Simulation summary

- Sn3S5Se [Cm], sheet, 2 layers: PBE+D3(BJ) energy of cleavage 0.34 J/m²
- β-BaZn2As2 [I4/mmm]: r²SCAN+rVV10 magnetic moment 0.00 μB/atom
- O3-NaRhO2 [R-3m], +2% biaxial strain in the (11-20) plane: GGA-PBEsol shear modulus (VRH average) 63.54 GPa, aggregate Young's modulus Y (VRH) 160.7 GPa, energy difference ΔE with respect to the unstrained lattice 6.060 meV per atom, avg. in-plane stress (+ = tension) 4.596 GPa, polycrystalline Poisson's ratio ν (Hill average) 0.265
- cubic ZnSe, +2.25% isotropic strain within the (001) plane: PW91 conduction-band effective mass 0.08 mₑ; vs experiment: unstrained ZnSe (F-43m): electron mass 0.16 m_e (zone-centre band edge, estimated for 0 K)
- tetragonal Ta4ReNi4Os [P4mm]: GGA-PBE magnetic moment 0.00 μB/atom
- MgAlCrO4 [Imma], double counting: following, kelvin: 1200: PBEsol+DMFT at 1200 K, paramagnetic maximum single-axis long-lived local moment of the paramagnetic phase from DMFT 2.9 μB, largest equal-time local moment along one axis in DMFT 3.08 μB
- orthorhombic BaCdTe2 [Pnma]: r²SCAN+rVV10 mass density 5.70 g cm⁻³, E_compound − E_competing phases 42 meV per atom, E_coh per atom 3.42 eV atom⁻¹
- tetragonal ordered Mg0.5Zn0.5Se [I-42d]: r²SCAN with spin-orbit coupling valley splitting Δ_v of the valence band edge at the r²SCAN level 0.000 meV
- triclinic ordered Rb0.6Na0.4GdO2 [P-1]: HSE computed min. direct gap 4.92 eV
- monoclinic Li5SeS2 [C2/m]: r²SCAN mass density 2.18 g cm⁻³, E_compound − E_competing phases 59 meV per atom, E_coh per atom 3.38 eV atom⁻¹
- AlB2-type ScB2: GGA-PBEsol bulk modulus K 200 GPa; vs experiment: bulk modulus 196 GPa (powder, high-pressure X-ray diffraction)
- zinc-blende GaP [F-43m], (001) in-plane biaxial strain of +1.6%, no out-of-plane cell relaxation: GFN1-xTB (tight binding) energy difference ΔE with respect to the unstrained lattice 5.385 meV per atom, avg. in-plane stress (+ = tension) 2.304 GPa
- monoclinic NaMn2O4 [C2/m]: r²SCAN mass density 4.69 g cm⁻³, E_coh per atom 4.66 eV atom⁻¹
- cubic LiTbAl6 [Fm-3m]: r²SCAN (remark: 4f moments left out) magnetic moment 0.00 μB/atom
- tetragonal PbHCl [P4/nmm]: GGA-PBE hole effective mass (harmonic mean over directions) 0.414 mₑ
- orthorhombic Rb2CrCl4 [Cmce]: r²SCAN+rVV10 fit to orders, mean field T_C^MFA (total-energy mapping) 491 K
- CaInSeBr3 [P3m1]: HSE computed bandgap 2.55 eV
- cubic AlPb3 [Pm-3m]: PET-OMAD-S (machine-learned potential) shear modulus (VRH average) 8.30 GPa, aggregate Young's modulus Y (VRH) 23.41 GPa, ω_max(Γ) of the simulation cell 93.68 cm-1, polycrystalline Poisson's ratio ν (Hill average) 0.410, longitudinal sound speed in the polycrystalline material 2.360 km/s, transverse wave speed c_T in a polycrystalline solid 0.923 km/s
- stannite-type CuMn2InSe4: GGA-PBE largest local moment 4.00 μB, saturation magnetisation μ_0M_s 0.00 T, energy advantage of parallel spin alignment over the best alternative arrangement -144 meV per magnetic atom
- orthorhombic GeS, 2D form, thickness of 4 layers: DFT-LDA energy of cleavage 0.53 J/m²
- orthorhombic WRuO4 [Cmmm]: GGA-PBEsol lattice parameter along the a axis 6.754 Å, length of lattice vector b 6.829 Å, unit-cell parameter c 2.782 Å, mass density 9.031 g cm⁻³, average nearest-neighbour interatomic distance 1.956 Å, closest atom–atom distance 1.923 Å
- tetragonal CuAl2 [I4/mmm]: WC average volume per atom 14.4 Å3/atom; vs experiment: CuAl2 (I4/mcm): volume 14.96 Å³/atom (diffraction)
- Sr2ZnWN4 [I-4]: r²SCAN magnetic moment 0.00 μB/atom
- trigonal MgSb2O6 [P-31m]: a calculation of effective masses (r²SCAN on HSE06's structure, without spin-orbit coupling) hole effective mass in the lightest direction 1.61 mₑ, maximum eigenvalue of the hole effective-mass tensor 12.81 mₑ, VB1–VB2 splitting at the VBM 0.66 eV, smallest vertical gap to the next band up among states near the conduction band edge 3.37 eV, minimum splitting between the top two valence bands near the VBM 0.02 eV
- AlScHf2O7 [C2]: RPBE (remark: doubtful: it includes the strain energy of another functional's geometry) heat of formation -3.14 eV atom⁻¹
- ordered W0.5Mo0.5SSe, 2D form: LDA (VWN) hole effective mass (harmonic mean over directions) 0.520 mₑ
- hexagonal HfMo3N4 [P-6m2]: r²SCAN (remark: without LO-TO splitting) highest phonon wavenumber at q = 0 (without LO–TO splitting) 634 cm-1
- wolframite-type InTaO4: r²SCAN mass density 8.23 g cm⁻³, E_compound − E_competing phases -58 meV per atom, E_coh per atom 6.25 eV atom⁻¹
- monoclinic Cs2Mn3F12 [Cm]: r²SCAN+U (remark: the magnetic order is undecided) largest local moment 3.21 μB, saturation magnetisation μ_0M_s 0.40 T, energy advantage of parallel spin alignment over the best alternative arrangement 0.0 meV per magnetic atom
- MAX-phase Ti2CGe: r²SCAN heat of formation -0.93 eV atom⁻¹
- YAlC [Cmcm]: r²SCAN, from the optical spectrum free-carrier plasma frequency ω_p 3.77 eV
- monoclinic FeVF8 [C2/m]: r²SCAN+rVV10 mass density 2.99 g cm⁻³, E_compound − E_competing phases 16 meV per atom, E_coh per atom 4.51 eV atom⁻¹